Simulation summary

Q: What does r2SCAN meta-GGA give for BaCr2K2O8 (space group #166)?
A: The mass per unit volume is 3.68 g/cm^3, the ΔE vs. competing phases is -18 meV per atom and the cohesive energy (E_coh) is 4.94 eV per atom.
In the lab, it shows a density of 3.63 g/cm³ (hexagonal, 298 K).

Q: What does DFT (PBEsol) give for the (110) surface plane of tetra-auricupride (AuCu) (8.0 Å film)?
A: The surface energy is 1.43 J m⁻².

Q: What does DFT (PBE) give for CoNi2RuSi8 (space group #10) (+1.2% biaxial strain in the (001) plane)?
A: The volume per atom is 13.9 Å^3/atom.

Q: What does r2SCAN meta-GGA give for BrClCr (space group #31)?
A: The maximum local magnetic moment is 3.46 μ_B, the net magnetization is 0.61 T and the min(E_non-FM) − E_FM is 1 meV per magnetic atom.

Q: What does DFT (PBEsol) give for TaW (space group #123) (3 + 3 superlattice)?
A: The theoretical bandgap is 0.00 eV.

Task: estimate the r2SCAN meta-GGA result for Al2AsP (space group #166).
Answer: formation energy -0.32 eV per atom

Q: What does r2SCAN+rVV10 give for NaH (space group F-43m)?
A: The net magnetization is 0.00 μ_B/atom.

Task: estimate the r2SCAN meta-GGA result for BiBr6Cs3 (space group #84).
Answer: volume per atom 40.4 Å^3/atom

Q: What does GFN1-xTB (tight binding) give for zinc-blende AlAs (+1.5% biaxial strain in the (110) plane, other dimensions held)?
A: The wavenumber of the lowest-lying optical phonon at the Brillouin zone centre (negative if imaginary) is 316.1 cm⁻¹.

Q: What does DFT (PBE) give for rock-salt ZrN (space group Fm-3m)?
A: The electronic DOS in a window of about ±0.2 eV centered on the Fermi energy is 0.342 states/eV per atom, the average v_F is 9.987 10⁵ m/s, the free-carrier plasma energy averaged over all directions is 8.720 eV and the ρ × λ (directional average) is 6.677 10⁻¹⁶ Ω m².
In the lab, ZrN (Fm-3m) shows a plasma energy of 7.35 eV (film, 295 K, Drude-Lorentz fit to published optical spectra).

Q: What does r2SCAN+rVV10 give for Ga2S3 (space group Cmc21)?
A: The mass per unit volume is 3.63 g/cm^3, the ΔE vs. competing phases is 11 meV per atom and the cohesive energy (E_coh) is 3.86 eV per atom.
When Ga2S3 (Cc) is measured, the density is 3.75 g/cm³ and the cohesive energy is 3.92 eV per atom (heats of formation).

Q: What does r2SCAN+rVV10 give for Nb2SSe3 (space group #156) (remark: the magnetic order is undecided)?
A: The net magnetization is 0.28 μ_B/atom.

Task: estimate the r2SCAN+rVV10 result for Bi2Se6Sn3 (space group #12).
Answer: formation energy -0.42 eV per atom

Q: What does r2SCAN meta-GGA give for CrO6ScSr3 (space group #167)?
A: The maximum local magnetic moment is 2.35 μ_B, the net magnetization is 0.00 T and the min(E_non-FM) − E_FM is -10 meV per magnetic atom.

Q: What does r2SCAN meta-GGA give for B4CrMo (space group #166)?
A: The mass per unit volume is 6.11 g/cm^3, the ΔE vs. competing phases is 68 meV per atom, the cohesive energy (E_coh) is 5.98 eV per atom and the DOS at E_F is 0.33 per eV per atom.

Task: estimate the PBE0 result for F3Rb (space group #166).
Answer: net magnetization 0.00 μ_B/atom